Computed values

Na2FeC5N6H4O3 (Pnnm) ((001)-plane biaxial strain: -3%, cell clamped out of plane) was studied in DSH, where its calculated smallest direct gap equals 6.010 eV. In the lab, unstrained Na2FeC5N6H4O3 (Pnnm) shows an optical gap of 2.45 eV (single crystal, along a, 100 K, polarized absorption). indium aluminum oxide (InAlO3) (R3m) (+0.5% axial strain in the [11-20] direction) was studied in MVS, where its calculated smallest direct gap equals 3.465 eV. Within DFT-HSE06, Al2N3P2Sb3 (Cm) is found to have a calculated smallest direct gap of 0.884 eV. F2LaLu3N2Se2 (Cm) ((010) plane strained biaxially by +0.5%) was studied in DFT-HSE06, where its calculated smallest direct gap equals 2.702 eV. Within LC-ωPBE, CuAu-ordered copper indium disulfide ((110) plane strained biaxially by +1.5%) is found to have a calculated smallest direct gap of 6.187 eV, an energy relative to the unstrained cell of 2.290 meV/atom and a mean in-plane stress, positive in tension of 1.170 GPa. As measured, unstrained CuInS2 (I-42d) has a band gap of 1.53 eV (bulk). Within CAM-B3LYP, hexagonal diamond elemental silicon (P63/mmc) ((11-20)-plane biaxial strain: +2%, cell clamped out of plane) is found to have a calculated smallest direct gap of 4.377 eV, an energy relative to the unstrained cell of 11.95 meV/atom and a mean in-plane stress, positive in tension of 4.794 GPa. In experiments on unstrained Si (Fd-3m), the smallest direct gap is 3.4 eV (300 K). MgZn2O3 (P3m1) (+1.5% biaxial strain in the (0001) plane) was studied in DFT-HSE06, where its calculated smallest direct gap equals 2.938 eV. As measured, MgZn2O3 (alloy, P63mc) has a band gap of 3.99 eV (film, optical transmission). thallium rubidium selenide (TlRbSe) (F-43m) was studied in DD-RSH-CAM, where its calculated smallest direct gap equals 2.615 eV. Within HSE06+D3, a sheet of BSe (two layers, parallel, Se over B) is found to have a calculated smallest direct gap of 4.007 eV and a binding energy of the two layers of 0.215 J/m². Within GLLB-SC, Ga2S2Te (I41md) is found to have a calculated smallest direct gap of 3.693 eV. Within DFT-HSE06, NaGaSe2 (P-3m1) (on the lattice of NaAlSe2) is found to have a calculated smallest direct gap of 2.130 eV. CaPbSe2 (P4/mmm) (on the lattice of SrPbSe2) was studied in DFT-HSE06, where its calculated smallest direct gap equals 1.333 eV. Within DFT-HSE06, β-NOTa (P21/c) ((001) plane strained biaxially by -2%) is found to have a calculated smallest direct gap of 3.233 eV. Measurements on unstrained NOTa (P21/c) find a smallest direct gap of 2.67 eV (powder, optical). half-Heusler BiRhZr ((001)-plane biaxial strain: +2%, cell clamped out of plane) was studied in DFT-HSE06, where its calculated smallest direct gap equals 1.337 eV. Within vdW-DF3-opt1, Cd2Mg4Se5Te (P1) (+2% axial strain in the [001] direction) is found to have a calculated smallest direct gap of 1.516 eV. yttrium gallium oxide (Y3GaO6) (Cmc21) ((001)-plane biaxial strain: +2%, cell clamped out of plane) was studied in DFT-HSE06, where its calculated smallest direct gap equals 5.352 eV, its energy relative to the unstrained cell equals 10.17 meV/atom and its mean in-plane stress, positive in tension equals 5.880 GPa. Experimentally, unstrained Y3GaO6 (Cmc21) has a band gap of 5.49 eV (powder, UV-visible absorption).